First-principles data

We ran r2SCAN+rVV10 on BaOs2O8 (barium osmium oxide) (C2/m) and found that its b-axis hole mass mh,b is 2.9 m_e and its hole effective mass at 21 degrees from the direction perpendicular to the ab plane is 25 m_e.
We ran LDA on gray selenium (Se) and found that its average volume per atom is 23.1 A^3/atom. Experimentally, it has a volume of 27.10 Å³/atom (diffraction).
When dibenzotetrathiafulvalene (Cc) is calculated with r2SCAN+rVV10, the electron effective mass mn* (density of states) is 10 m_e, the effective density of states for electrons at T = 300 K is 8.1e+20 cm⁻³, the CB1–CB2 separation is 0.00 eV, the hole eff. mass is 10 m_e, the hole density-of-states effective mass is 11 m_e and the valence-band effective DOS at 300 K is 9.3e+20 cm⁻³.
When the 119Sn Mössbauer effect in Ba3Sn2Bi3 intermetallic (C2/m) is calculated with r2SCAN+rVV10, the δ(Sn) relative to CaSnO3 or SnO2 is 2.29 mm/s, the electric quadrupole splitting at the tin nucleus is 0.39 mm/s, the tin electric field gradient (Vzz) is -4.59 ×10²¹ V/m² and the ηQ(Sn) is 0.33.
When MgIn5 intermetallic (P-6m2) is calculated with r²SCAN, the L* (CIELAB colour) is 97, the a* coordinate in CIELAB color space is 0.00, the color parameter b* is 0.00 and the chroma (C*ab) is 0.00.
When Ti9Cr4Fe intermetallic (P63/mmc) is calculated with r²SCAN, the local magnetic moment on Fe is 0.98 μ_B.
We ran r²SCAN on SrMg3(CO3)4 (R32) and found that its max. phonon frequency is 1627 cm-1, its highest zone-center longitudinal optical phonon frequency is 1627 cm-1, its phonon band centre is 576 cm-1, its Debye temperature ΘD based on the mean phonon frequency ⟨ω⟩ is 1104 K, its largest gap in the vibrational density of states (VDOS) is 266 cm-1 and its E_ZPE is 107.1 meV atom⁻¹.
We ran HISS on YAlF6 (yttrium aluminum fluoride) (Fm-3m) (-3% (001) biaxial strain) and found that its calculated minimum direct band gap is 10.82 eV, its total energy per atom referenced to zero strain is 26.79 meV atom⁻¹ and its ⟨σ∥⟩ (tension positive) is -9.852 GPa.